DFT results

- gamma-TiAl [P4/mmm], at 2 GPa: PET-OMAD-S (machine-learned potential) VRH shear modulus G 64.99 GPa, Young's modulus (Voigt–Reuss–Hill average) 164.3 GPa, C11 182.0 GPa, C12 64.56 GPa, C13 94.04 GPa, C33 179.3 GPa [experiment: TiAl (γ, P4/mmm) at ambient pressure: shear modulus 70.1 GPa, Young's modulus 175 GPa]
- KLuHf2O6 [P21/m]: DFT (PBE) E_form -3.15 eV per atom
- argutite (GeO2), biaxially strained by +1.5% in the (001) plane, cell otherwise fixed: DFT (PBEsol) E(ε) − E(0) 5.529 meV atom⁻¹, half-trace of the in-plane stress tensor (compression negative) 6.136 GPa
- indium aluminum nitride (InAlN2) [I-42d], (110)-oriented surface, film 10.0 angstroms in thickness: HSE06 hybrid DFT surface ionisation energy 6.05 eV
- calcium cadmium phosphide (CaCd2P2) [P-3m1]: PW91 computed bandgap 0.94 eV [experiment: band gap 1.58 eV (powder, photoluminescence)]
- Tl2Ga2SeTe3 [Fmm2]: DFT (PBE) computed bandgap 0.23 eV
- 2H-AlAuO2 [P63/mmc]: DFT-LDA computed lowest direct band-gap energy E_dir 1.760 eV
- LuO(OH) [Pmn2_1]: r2SCAN+D4 density 8.00 g/cc, E_hull (compound itself excluded from the hull) 30 meV atom⁻¹
- scandium indium nitride (Sc3InN4) [R-3m]: DFT-LDA (remark: doubtful: it includes the strain energy of another functional's geometry) E_form -1.70 eV per atom
- Pd3S4Br2 [C2/m]: optB86b-vdW E_form -0.29 eV per atom
- Pb4Te3Se [Pm-3m]: DFT (PBEsol) B_0 47 GPa
- alpha-Ca, (001) plane strained biaxially by -1.5%: DFT-LDA density of states within about 0.2 eV of the Fermi energy 1.298 states/eV per atom, average electron speed at the Fermi level 3.385 10⁵ m/s, polarization-averaged intraband plasma energy 3.655 eV, unscreened plasma energy in the basal plane 3.690 eV, intraband plasma energy for polarisation parallel to the c axis 3.583 eV, direction-averaged ρλ 12.34 10⁻¹⁶ Ω m²
- Hg2SeO2F2 [P2/c]: HSE06 hybrid DFT computed bandgap 4.43 eV
- cesium lithium tin arsenide (Cs3Li2SnAs3) [P-62m]: r2SCAN+rVV10 net magnetic moment μ 0.00 μB per atom
- sodium tin oxide (Na2Sn2O3) [R32]: r2SCAN meta-GGA high-frequency relative permittivity 5.10, lowest optical phonon frequency -110 cm^-1, wavenumber of the highest vibrational mode at the Brillouin zone center with TO–LO splitting 718 cm^-1
- ZrPt2Se2S4, sheet: MS2 computed bandgap 1.44 eV
- potassium cobalt palladium fluoride (K2CoPdF6) [P-1], double counting: following, kelvin: 600: PBEsol+DMFT at 600 K DMFT magnetic-ion character of the band-edge states (lesser of the two edge values, 0 if there is no gap or a broad band defines it) 24 %
- intermetallic Sr2Pd3Hg [R-3m]: r2SCAN meta-GGA B_0 79 GPa
- NiTa2N2 [I4/mmm]: r2SCAN meta-GGA mean atomic volume 10.9 Å³/atom
- Cr6CSb2N [Fm-3m]: DFT (PBE) density 7.75 g/cc, E_hull (compound itself excluded from the hull) 167 meV atom⁻¹, crystal binding energy relative to isolated atoms 4.31 eV per atom, total density of states (TDOS) at E_F 1.07 per eV per atom
- 1T-CrTe2 [P-3m1]: DFT (PBE) Fermi-level density of states 0.502 states/eV per atom, average electron speed at the Fermi level 5.376 10⁵ m/s, spin polarisation of the electronic states near the Fermi level 34.50 %, highest spin moment of any atom 3.339 μ_B
- intermetallic TaAlRu2 [P4/mmm]: MACE-MPA-0 (machine-learned potential) B_0 268 GPa
- tungsten molybdenum telluride (WMo2Te6) [P-6m2]: r2SCAN meta-GGA electron band mass 0.55 m_e
- Pt2TeS [Fmmm]: DFT-LDA (remark: doubtful: it relaxed to a cell whose proportions differ from the given one's by over 8%) mean atomic volume 20.9 Å³/atom
- SnS2 [Fd-3m], (111) surface: r2SCAN+rVV10 surface ionisation energy 6.00 eV [experiment: SnS2 (P-3m1): surface ionisation energy 6.44 eV (single crystal, 300 K, slight surface contamination, possible band bending, XPS)]
- intermetallic CaCr4Al8 [I4/mmm]: r2SCAN meta-GGA density 3.58 g/cc, E_hull (compound itself excluded from the hull) 6 meV atom⁻¹, crystal binding energy relative to isolated atoms 3.69 eV per atom, total density of states (TDOS) at E_F 0.23 per eV per atom
- ceria (CeO2), (001) plane strained biaxially by +1.5%: DFT (PBEsol) (remark: doubtful) electron band mass 3.28 m_e
- LiBa(CO3)F [P-6]: r2SCAN+rVV10 E_form -2.65 eV per atom
- copper scandium aluminum oxide (Cu3Sc2AlO6) [C2/m]: mBJ (remark: doubtful) orientationally averaged effective hole mass (harmonic average) 2.903 m_e
- RbMn2S2 [I4/mmm]: DFT (PBE) net magnetic moment μ 0.00 μB per atom
- barium magnesium telluride (BaMgTe2) [I-42d]: HSEsol computed smallest valence-to-conduction band separation at the same k-point 2.33 eV, density 4.81 g/cc
- Cu_(1−x)Y_x (x = 0.15%) with 120 nm crystallites and Σ5(310) grain boundaries: PBE activation and segregation energies in a Korhonen-type stress, solute and void model log10 TTF (hours) 3.40